Eliashberg theory (on r2SCAN's linear response, with PBEsol's spin-orbit correction) gives fcc Pb (spin-orbit: if heavy) a T_c from the isotropic Eliashberg equations using r2SCAN with any SOC correction applied of 8.6 K, an anisotropic Eliashberg T_c (r2SCAN, with any spin-orbit correction) of 8.8 K, an EPC constant λ of 2.41, an Allen–Dynes logarithmic average frequency of 4.15 meV, a Sommerfeld constant from r2SCAN with any spin-orbit coupling correction included of 4.22 mJ/(mol K²) and a defect-free London length λ_L calculated with r2SCAN, including the spin-orbit correction if any of 42 nm. Experiment gives Pb (Fm-3m) an electron–phonon coupling constant of 1.55 (inversion of superconducting tunnelling spectra) and a Sommerfeld coefficient of 3.14 mJ/(mol K²) (normal state).
Eliashberg theory (on r2SCAN's linear response, with PBEsol's spin-orbit correction) gives IrSn4 (space group P3121) (spin-orbit: if heavy) a T_c from the isotropic Eliashberg equations using r2SCAN with any SOC correction applied of 0.0 K, an anisotropic Eliashberg T_c (r2SCAN, with any spin-orbit correction) of 0.0 K, an electron-phonon mass enhancement parameter λ at the r2SCAN level, after any spin-orbit coupling correction of 0.34, a logarithmic average phonon frequency ω_log in r2SCAN, including any spin-orbit correction of 11.5 meV, a Sommerfeld constant from r2SCAN with any spin-orbit coupling correction included of 4.06 mJ/(mol K²) and a λ⟨ω²⟩ of 59 meV². When IrSn4 (I41/acd) is measured, the Sommerfeld coefficient is 5.5 mJ/(mol K²) (below 2.5 K, by specific heat, on a single crystal).